{"compound": "cubic C10Eu", "space_group": "Im-3, No. 204", "system": "Eu-151 Mossbauer data", "method": "DFT (r2SCAN)", "δ_IS (Eu, rel. to EuF3) [mm/s]": -14.3, "signed quadrupole coupling constant (QCC) of Eu [mm/s]": -7.03, "EFG V_zz (Eu) [×10²¹ V/m²]": -5.59, "asymmetry parameter η of the Eu EFG tensor": 0.65}
{"compound": "amorphous 85.1TiO2·11.5Nb2O5·3.4Ta2O5", "method": "r2SCAN+rVV10", "remark": "a learned potential made the glass; this method failed its lab check; its conductivities tend to be low", "Allen-Feldman thermal conductivity at room temperature [W/mK]": 1.09, "300 K thermal diffusivity [mm²/s]": 0.425}
{"compound": "trigonal MoTa2W9", "space_group": "P-3m1, No. 164", "method": "DFT (PBEsol)", "incompressibility [GPa]": 303}
{"compound": "tetragonal Mg30O32VZn", "space_group": "P4/mmm, No. 123", "method": "r2SCAN+U", "ΔE_hull [meV per atom]": 13, "crystal density [g/cm³]": 3.77}
{"compound": "Ba2MnP2", "space_group": "Ibam", "method": "DFT (r2SCAN)", "Neel temperature [K]": 88}
{"compound": "orthorhombic AlAsGa4P4", "space_group": "Imm2, No. 44", "method": "DFT-LDA", "mean atomic volume [Å³/atom]": 20.5}
{"compound": "cubic Ge2HNi6", "space_group": "Fm-3m, No. 225", "method": "DFT (r2SCAN)", "unscreened Drude plasma energy [eV]": 3.49, "first (lowest) plasmon energy [eV]": 18.79, "−Re(ε)/Im(ε) at a wavelength of 633 nm": 0.66, "solar absorptance of an opaque sample [%]": 36, "visible light transmission (VLT) through a 10 nm film [%]": 24, "average imaginary part of the interband relative permittivity (800–2500 nm)": 43}
{"compound": "tetragonal Ag5MgSb", "space_group": "P4/mmm, No. 123", "system": "Sb-121 Mossbauer data", "method": "DFT (r2SCAN)", "δ_IS (Sb, rel. to InSb) [mm/s]": -1.20, "signed quadrupole coupling constant (QCC) of Sb [mm/s]": -3.37, "EFG V_zz (Sb) [×10²¹ V/m²]": 7.69, "asymmetry parameter η of the Sb EFG tensor": 0.00}
{"compound": "monoclinic CHo2N6Si4", "space_group": "P2_1/c, No. 14", "system": "nitrogen on the carbon site, defect formation energy minimized over growth conditions", "method": "r2SCAN with HSE06 band edges", "defect formation energy of the +1 charge state for E_F at the valence band edge [eV]": -2.33, "defect formation energy of the -1 charge state for E_F at the valence band edge [eV]": 5.42}
{"compound": "monoclinic PdPtZn4", "space_group": "C2/m, No. 12", "method": "DFT (r2SCAN)", "DOS(E_F) [per eV per atom]": 0.27}
{"compound": "cubic EuNa10Sn12", "space_group": "I-43m, No. 217", "method": "DFT (r2SCAN)", "dE_g/dP [meV/GPa]": 13.1, "calculated volume deformation potential of the band gap a_V [eV]": -0.31, "calculated rate of change of the minimum vertical gap with the natural logarithm of volume [eV]": -0.31, "d(log moment)/d(log volume)": -0.01, "bulk modulus (K) [GPa]": 23.5}
{"compound": "tetragonal BaCuFSe", "space_group": "P4/nmm, No. 129", "method": "PBE+D3", "lattice parameter a [Å]": 4.195, "c-axis lattice parameter [Å]": 9.092, "observed": "a = 4.239, c = 9.122 Å"}
{"compound": "tetragonal Ca2FNiO3", "space_group": "P4/nmm, No. 129", "system": "in the unit cell of Sr2NiO3F", "method": "PBEsol+DMFT", "maximum PM-phase persistent d-shell moment [Bohr magnetons]": 0.992, "largest instantaneous d-electron local moment [Bohr magnetons]": 1.433, "mass enhancement m*/m": 3.464}
{"compound": "wurtzstannite Cu2S4SnZn", "method": "GW (G0W0 from r2SCAN)", "spectral weight of the quasiparticle peak at the VBM": 0.67, "renormalisation factor Z at the conduction-band minimum": 0.74}
{"compound": "monoclinic AlAu2La2", "space_group": "C2/m, No. 12", "system": "Au 4f core electrons, reference: gold, in space group 225", "method": "DFT (r2SCAN)", "binding energy E_B (E_F = 0) [eV]": 84.76, "XPS binding energy shift [eV]": 0.76, "initial-state component of the XPS chemical shift [eV]": 0.89, "relaxation contribution to the binding energy shift [eV]": -0.13}
{"compound": "anti-B-sesquioxide-type Mg3N2", "space_group": "C2/m", "method": "DFT (PBEsol)", "mean atomic volume [Å³/atom]": 11.6}